Computed values

Task: estimate the HSE06 hybrid DFT result for VBiO4 (space group C2/m).
Answer: minimum optical phonon frequency ω_min at the Γ point (imaginary modes negative) -90.78 cm⁻¹

Task: estimate the r2SCAN meta-GGA result for Nb6WIr (space group Amm2).
Answer: plasma frequency 5.52 eV, root-mean-square Fermi velocity 6.23 ×10⁵ m/s, ρλ 10.9 ×10⁻¹⁶ Ω m², lowest plasma frequency ωp 5.10 eV, maximum Drude plasma frequency 6.19 eV and ρλ along the most favorable axis 8.98 ×10⁻¹⁶ Ω m²

Task: estimate the HSE06+BSE result for Mg2BaO3 (space group Immm) (biaxially strained by -0.75% in the (010) plane).
Answer: binding energy of the lowest zero-momentum exciton 0.524 eV and index of refraction at 589 nm (excitons included) 2.015

Q: What does HSE06 + spin-orbit coupling give for InP/In0.8125Ga0.1875As0.8125P0.1875 on InP(001)?
A: The conduction band offset ΔEc (positive if lower in InP) is -0.343 eV, the valence band offset ΔEv (positive if lower in In0.8125Ga0.1875As0.8125P0.1875) is -0.430 eV, the calculated energy gap of InP is 1.384 eV and the calculated energy gap of In0.8125Ga0.1875As0.8125P0.1875 is 0.612 eV.

Q: What does HSE06 hybrid DFT give for K3Au3As2 (space group R-3m)?
A: The calculated Eg is 1.39 eV.

Q: What does r²SCANh give for Al2BeO4 (space group Pnma)?
A: The isotropic shear modulus is 168 GPa, the effective isotropic Young modulus Y is 409 GPa, the Poisson's ratio of a randomly oriented polycrystal is 0.219, the elastic tensor component C11 is 457 GPa, the elastic tensor component C12 is 129 GPa and the elastic tensor component C13 is 113 GPa.
As measured, Al2BeO4 (Pnma) has a shear modulus of 160 GPa (single crystal, aggregate average of measured single-crystal elastic constants), a Young's modulus of 446 GPa and a Poisson's ratio of 0.3.

Task: estimate the r2SCAN meta-GGA result for TaTi7C8 (space group Fm-3m).
Answer: Ti 3d partial density of states at the Fermi level per eV per Ti atom 0.20, Ta 5d partial density of states at the Fermi level per eV per Ta atom 0.16 and C 2p partial density of states at the Fermi level per eV per C atom 0.13

Q: What does DFT (PBEsol) give for In2CoSc3 (space group P4/mmm) (biaxially strained by +2.4% in the (110) plane)?
A: The density of states within about 0.2 eV of the Fermi energy is 0.580 states/eV per atom, the maximum local spin moment is 0.832 Bohr magnetons and the average in-plane stress (tensile positive) is 3.236 GPa.